Simulation summary

Ruddlesden–Popper Ti2Sr3O7 (space group I4/mmm, #139); r2SCAN+U+rVV10; volume 13 Å^3/atom [expt.: volume 12.92 Å³/atom (diffraction)]